crystal & symmetry & functional & remark & result & measured \\
\hline
DyAuIn & P-62m, hexagonal & r2SCAN & 4f levels left out & energy above hull 0.0 meV/atom; states at Fermi level 0.33 per eV per atom; unenhanced Sommerfeld coefficient 2.37 mJ/(mol K²); density 11.63 g/cm³; formation energy with spin-orbit coupling -0.882 eV/atom & - \\
Zr$_{4}$O & Cmce, orthorhombic & r2SCAN & - & energy above hull 13 meV/atom; cohesive energy 6.33 eV/atom; states at Fermi level 0.60 per eV per atom; unenhanced Sommerfeld coefficient 7.05 mJ/(mol K²); density 6.59 g/cm³ & - \\
LiSrHg$_{2}$F$_{8}$ & P-1, triclinic & r2SCAN & - & energy above hull 61 meV/atom; cohesive energy 3.30 eV/atom; states at Fermi level 0.45 per eV per atom; unenhanced Sommerfeld coefficient 12.8 mJ/(mol K²); density 6.27 g/cm³; formation energy with spin-orbit coupling -2.360 eV/atom & - \\
La$_{2}$MgIr$_{3}$Sb$_{4}$ & P-4m2, tetragonal & r2SCAN & - & energy above hull 71 meV/atom; cohesive energy 4.89 eV/atom; states at Fermi level 0.35 per eV per atom; unenhanced Sommerfeld coefficient 8.2 mJ/(mol K²); density 9.99 g/cm³; formation energy with spin-orbit coupling -0.760 eV/atom & - \\
Ca$_{3}$RhBi$_{2}$ & Pnma, orthorhombic & r2SCAN+rVV10 & - & energy above hull 40 meV/atom; cohesive energy 3.77 eV/atom; states at Fermi level 0.33 per eV per atom; unenhanced Sommerfeld coefficient 4.62 mJ/(mol K²); density 6.25 g/cm³; formation energy with spin-orbit coupling -0.822 eV/atom & - \\
LaYCo$_{4}$P$_{4}$ & P4/mmm, tetragonal & r2SCAN & - & energy above hull 0.0 meV/atom; cohesive energy 5.07 eV/atom; states at Fermi level 0.44 per eV per atom; unenhanced Sommerfeld coefficient 10.5 mJ/(mol K²); density 6.58 g/cm³ & - \\
Hf$_{3}$Si & Pm-3n, cubic & r2SCAN & - & energy above hull 352 meV/atom; cohesive energy 6.18 eV/atom; states at Fermi level 1.09 per eV per atom; unenhanced Sommerfeld coefficient 10.28 mJ/(mol K²); density 12.07 g/cm³; formation energy with spin-orbit coupling -0.241 eV/atom & - \\
Ti$_{5}$B$_{2}$Te & I4/mcm, tetragonal & r2SCAN & - & energy above hull 47 meV/atom; cohesive energy 5.38 eV/atom; states at Fermi level 0.93 per eV per atom; unenhanced Sommerfeld coefficient 17.44 mJ/(mol K²); density 5.61 g/cm³; formation energy with spin-orbit coupling -0.617 eV/atom & - \\
Sc$_{3}$Ni$_{4}$As$_{4}$ & Pm, monoclinic & r2SCAN & - & energy above hull 69 meV/atom; cohesive energy 4.73 eV/atom; states at Fermi level 0.63 per eV per atom; unenhanced Sommerfeld coefficient 16.2 mJ/(mol K²); density 6.31 g/cm³ & - \\
Ni5SiAs & P4/mmm & r2SCAN & - & energy above hull 15 meV/atom; cohesive energy 4.74 eV/atom; states at Fermi level 0.56 per eV per atom; unenhanced Sommerfeld coefficient 9.31 mJ/(mol K²); density 8.13 g/cm³ & - \\
SrTi$_{2}$Bi$_{2}$O & P4/mmm, tetragonal & r2SCAN & - & energy above hull 22 meV/atom; cohesive energy 4.45 eV/atom; states at Fermi level 0.19 per eV per atom; unenhanced Sommerfeld coefficient 2.70 mJ/(mol K²); density 7.37 g/cm³; formation energy with spin-orbit coupling -1.342 eV/atom & - \\
Nb$_{2}$IrB$_{2}$ & Immm, orthorhombic & r2SCAN & - & energy above hull 46 meV/atom; cohesive energy 7.23 eV/atom; states at Fermi level 0.49 per eV per atom; unenhanced Sommerfeld coefficient 5.85 mJ/(mol K²); density 11.02 g/cm³; formation energy with spin-orbit coupling -0.757 eV/atom & - \\
Zr$_{6}$C$_{2}$N & P-31m, trigonal & r2SCAN & - & energy above hull 58 meV/atom; cohesive energy 6.93 eV/atom; states at Fermi level 0.68 per eV per atom; unenhanced Sommerfeld coefficient 14.49 mJ/(mol K²); density 6.33 g/cm³ & - \\
Ca$_{2}$AgIn & Pmma, orthorhombic & r2SCAN & - & energy above hull 19 meV/atom; cohesive energy 2.79 eV/atom; states at Fermi level 0.57 per eV per atom; unenhanced Sommerfeld coefficient 5.40 mJ/(mol K²); density 4.72 g/cm³ & - \\
Ca$_{6}$MgAu$_{2}$ & Immm, orthorhombic & r2SCAN & - & energy above hull 22 meV/atom; cohesive energy 2.78 eV/atom; states at Fermi level 0.79 per eV per atom; unenhanced Sommerfeld coefficient 16.74 mJ/(mol K²); density 3.83 g/cm³; formation energy with spin-orbit coupling -0.456 eV/atom & - \\
half-Heusler HoPtBi & - & r2SCAN & 4f levels left out & energy above hull 0.0 meV/atom; states at Fermi level 0.015 per eV per atom; unenhanced Sommerfeld coefficient 0.12 mJ/(mol K²); density 12.75 g/cm³; formation energy with spin-orbit coupling -1.131 eV/atom & - \\
Zr$_{2}$MnPt$_{3}$Si$_{4}$ & P-4m2, tetragonal & r2SCAN & - & energy above hull 32 meV/atom; cohesive energy 5.95 eV/atom; states at Fermi level 0.34 per eV per atom; unenhanced Sommerfeld coefficient 8.1 mJ/(mol K²); density 9.78 g/cm³; formation energy with spin-orbit coupling -0.911 eV/atom & - \\
SrAg2ZnGa & Imm2 & r2SCAN & - & energy above hull 69 meV/atom; cohesive energy 2.62 eV/atom; states at Fermi level 0.40 per eV per atom; unenhanced Sommerfeld coefficient 4.65 mJ/(mol K²); density 6.67 g/cm³ & - \\
Y$_{4}$InSe$_{3}$ & Cmmm, orthorhombic & r2SCAN+rVV10 & - & energy above hull 31 meV/atom; cohesive energy 5.19 eV/atom; states at Fermi level 0.39 per eV per atom; unenhanced Sommerfeld coefficient 7.44 mJ/(mol K²); density 5.82 g/cm³ & - \\
Ca$_{2}$LaMn$_{3}$O$_{9}$ & Pnma, orthorhombic & r2SCAN+U & - & energy above hull 2 meV/atom; states at Fermi level 0.13 per eV per atom; unenhanced Sommerfeld coefficient 4.5 mJ/(mol K²); density 5.33 g/cm³ & - \\
CuGeAsSe & R3m, rhombohedral & r2SCAN & - & energy above hull 0.0 meV/atom; cohesive energy 3.48 eV/atom; states at Fermi level 0.12 per eV per atom; unenhanced Sommerfeld coefficient 1.12 mJ/(mol K²); density 5.54 g/cm³ & - \\
Sc$_{3}$RhCu$_{2}$ & P-3m1, trigonal & r2SCAN & - & energy above hull 6 meV/atom; cohesive energy 4.75 eV/atom; states at Fermi level 0.62 per eV per atom; unenhanced Sommerfeld coefficient 8.82 mJ/(mol K²); density 6.00 g/cm³ & - \\
Cu$_{6}$FeGeSe$_{8}$ & F-43m, cubic & r2SCAN & - & energy above hull 18 meV/atom; cohesive energy 3.54 eV/atom; states at Fermi level 0.65 per eV per atom; unenhanced Sommerfeld coefficient 24.5 mJ/(mol K²); density 5.68 g/cm³ & - \\
Ca$_{3}$NiAg & P2$_{1}$/m, monoclinic & r2SCAN & - & energy above hull 27 meV/atom; cohesive energy 2.91 eV/atom; states at Fermi level 0.60 per eV per atom; unenhanced Sommerfeld coefficient 7.10 mJ/(mol K²); density 3.54 g/cm³ & - \\
Ba2AgAuZn & P21/m & r2SCAN & - & energy above hull 42 meV/atom; cohesive energy 2.80 eV/atom; states at Fermi level 0.56 per eV per atom; unenhanced Sommerfeld coefficient 6.55 mJ/(mol K²); density 6.73 g/cm³; formation energy with spin-orbit coupling -0.436 eV/atom & - \\
LaPdAs & P6$_{3}$/mmc, hexagonal & r2SCAN & - & energy above hull 0.0 meV/atom; cohesive energy 5.03 eV/atom; states at Fermi level 0.11 per eV per atom; unenhanced Sommerfeld coefficient 0.81 mJ/(mol K²); density 7.90 g/cm³ & - \\
WP$_{2}$ & C2/m, monoclinic & r2SCAN & - & energy above hull 36 meV/atom; cohesive energy 5.30 eV/atom; states at Fermi level 0.25 per eV per atom; unenhanced Sommerfeld coefficient 1.77 mJ/(mol K²); density 9.25 g/cm³; formation energy with spin-orbit coupling -0.363 eV/atom & density = 9.3 g/cm³ (α); WP2 (Cmc21): Sommerfeld coefficient = 1.5 mJ/(mol K²) (at low temperatures, by heat capacity, on single crystals) \\
Hf$_{2}$ZnGa & Amm2, orthorhombic & r2SCAN & - & energy above hull 37 meV/atom; cohesive energy 4.66 eV/atom; states at Fermi level 0.61 per eV per atom; unenhanced Sommerfeld coefficient 5.72 mJ/(mol K²); density 11.23 g/cm³; formation energy with spin-orbit coupling -0.403 eV/atom & - \\
ScTaRuIr & F-43m, cubic & r2SCAN & - & energy above hull 88 meV/atom; cohesive energy 7.05 eV/atom; states at Fermi level 0.64 per eV per atom; unenhanced Sommerfeld coefficient 6.04 mJ/(mol K²); density 13.37 g/cm³; formation energy with spin-orbit coupling -0.702 eV/atom & - \\
Pd$_{2}$InSe$_{3}$ & P-3m1, trigonal & r2SCAN & - & energy above hull 54 meV/atom; cohesive energy 3.49 eV/atom; states at Fermi level 0.39 per eV per atom; unenhanced Sommerfeld coefficient 5.52 mJ/(mol K²); density 7.38 g/cm³ & - \\
Ti$_{2}$Rh$_{9}$Cu & P4/mmm, tetragonal & r2SCAN & - & energy above hull 22 meV/atom; cohesive energy 5.62 eV/atom; states at Fermi level 0.80 per eV per atom; unenhanced Sommerfeld coefficient 22.6 mJ/(mol K²); density 10.94 g/cm³ & - \\
Mn$_{4}$Sb$_{3}$ & C2/m, monoclinic & r2SCAN & - & energy above hull 36 meV/atom; cohesive energy 3.11 eV/atom; states at Fermi level 0.40 per eV per atom; unenhanced Sommerfeld coefficient 6.65 mJ/(mol K²); density 6.69 g/cm³; formation energy with spin-orbit coupling -0.170 eV/atom & - \\